With r²SCAN+D3(BJ), we obtain for a freestanding sheet of rhombohedral BSe (R3̄m, no. 166) (2 monolayers) a theoretical smallest direct gap of 3.304 eV. With GGA-PBEsol, we obtain for monoclinic Ga₂Na₂O₂SSe (Pm, no. 6) ((001) plane strained biaxially by -1%) a theoretical smallest direct gap of 2.342 eV. Calculations on MgZn3S2Se2 (R3m) with r²SCAN yield a theoretical smallest direct gap of 2.171 eV. With GLLB-SC, we obtain for Te2Se (P63mc) (at 6 GPa) a theoretical smallest direct gap of 0.582 eV. With HSE, we obtain for monoclinic Cu₄Mg₂SiGeS₆Se₂ (Cm, no. 8) (pressurized to 20 GPa) a theoretical smallest direct gap of 1.911 eV and a hole mass (harmonic mean over directions) of 0.552 m_e. With r²SCAN, we obtain for KSeO4 (P-1) a theoretical smallest direct gap of 4.173 eV. Calculations on tetragonal InAgMg₂Se₄ (I4̄2m, no. 121) ((100) plane strained biaxially by +0.75%) with HSE yield a theoretical smallest direct gap of 2.132 eV, an energy relative to the unstrained cell of 0.421 meV/atom and a mean in-plane stress, positive in tension of 0.328 GPa. Calculations on tetragonal Ta₂MgO₆ (P4₂/mnm, no. 136) (+3% uniaxial deformation along [110], cell otherwise fixed) with DD-RSH-CAM yield a theoretical smallest direct gap of 5.366 eV. In the lab, unstrained Ta2MgO6 (P42/mnm) shows a band gap of 4.28 eV (absorption edge in optical transmission). Calculations on cubic PtRb₂ (Fm3̄m, no. 225) (at the lattice parameters of Cs₂Pt) with r²SCAN yield a theoretical smallest direct gap of 1.559 eV. Calculations on the (100) surface of PdF4 (Fdd2) (13.8 Å film) with HISS (remark: doubtful: the k-points may have missed a band edge, or a crossing of bands) yield a theoretical smallest direct gap of 2.547 eV. With M05, we obtain for monoclinic MgKSbBr₂Cl₄ (C2, no. 5) a theoretical smallest direct gap of 5.118 eV. Calculations on tetragonal InZn₂LiO₄ (I4̄2m, no. 121) with rMS-RPBEl yield a theoretical smallest direct gap of 1.263 eV.